First-principles data

Q: What does DFT (r2SCAN) give for RhIrSrB2 (No. 13) (superlattice with a 2 + 2 repeat)?
A: The cell volume per atom is 15 Å³ per atom.

Q: What does DFT (r2SCAN) give for MnCo4S8 (No. 216)?
A: The cell volume per atom is 16 Å³ per atom.

Q: What does DFT (r2SCAN) give for Au4Ag2Pt (No. 12)?
A: The cell volume per atom is 18 Å³ per atom.

Task: estimate the HSE06+D3 result for Mg2TeCl2 (No. 166).
Answer: cell volume per atom 23 Å³ per atom

Task: estimate the DFT (r2SCAN) result for Ca3Rb4H10 (No. 139).
Answer: cell volume per atom 20 Å³ per atom

Task: estimate the DFT (r2SCAN) result for Fe2Pd8Zn (C2/m).
Answer: cell volume per atom 14 Å³ per atom

Task: estimate the r2SCAN+rVV10 result for Nb4CuSe8 (No. 12).
Answer: cell volume per atom 21 Å³ per atom

Q: What does DFT (LDA) give for AlS (R-3m)?
A: The cell volume per atom is 21 Å³ per atom.

Task: estimate the r2SCANh result for Cd2Sr3As2Se2 (No. 166).
Answer: cell volume per atom 28 Å³ per atom

Task: estimate the DFT (PBEsol) result for Al5GaP5As (No. 156) (-2.4% (0001) biaxial strain).
Answer: cell volume per atom 20 Å³ per atom

Task: estimate the DFT (PBEsol) result for Fe3VTi2 (No. 194).
Answer: cell volume per atom 12 Å³ per atom

Task: estimate the r2SCAN+D3(BJ) result for C14H8Se2 (P21/c) (+2% biaxial strain in the (100) plane).
Answer: cell volume per atom 12 Å³ per atom
Measurements on unstrained C14H8Se2 (P21/c) find a volume of 12.07 Å³/atom (298 K, diffraction).

Q: What does hybrid DFT (HSE06) give for Al3Ta (No. 123)?
A: The cell volume per atom is 17 Å³ per atom.
In the lab, Al3Ta (I4/mmm) shows a volume of 15.75 Å³/atom (293 K, diffraction).

Q: What does hybrid DFT (HSE06) give for ordered Zn0.5Hg0.5S (No. 31) (-0.75% (001) biaxial strain)?
A: The cell volume per atom is 24 Å³ per atom.

Q: What does DFT (PBEsol) give for ordered Rb1.5K0.5CuSb (No. 6) (uniaxial [100] strain of -2.4%)?
A: The cell volume per atom is 34 Å³ per atom.

Task: estimate the DFT (r2SCAN) result for Ti4NbNi (P4/mmm).
Answer: cell volume per atom 16 Å³ per atom

Q: What does DFT (r2SCAN) give for Y5NiPb3 (P63/mcm)?
A: The cell volume per atom is 27 Å³ per atom.

Q: What does DFT (r2SCAN) give for Mg3O2 (No. 139)?
A: The cell volume per atom is 12 Å³ per atom.

Q: What does LAK give for Zn2SrP2 (No. 164)?
A: The cell volume per atom is 21 Å³ per atom.

Q: What does BEEF-vdW give for Hf3TiCN3 (P4/mmm)?
A: The cell volume per atom is 11 Å³ per atom.

Q: What does DFT (r2SCAN) give for AuZnF3 (No. 11)?
A: The cell volume per atom is 14 Å³ per atom.

Task: estimate the DFT (r2SCAN) result for AuAgLa2Ge2 (No. 187).
Answer: cell volume per atom 24 Å³ per atom

Q: What does DFT (PBEsol) give for PtNiTi2 (No. 25) (under 2 GPa pressure)?
A: The cell volume per atom is 14 Å³ per atom.

Q: What does DFT (r2SCAN) give for RhYH6 (No. 166)?
A: The cell volume per atom is 8 Å³ per atom.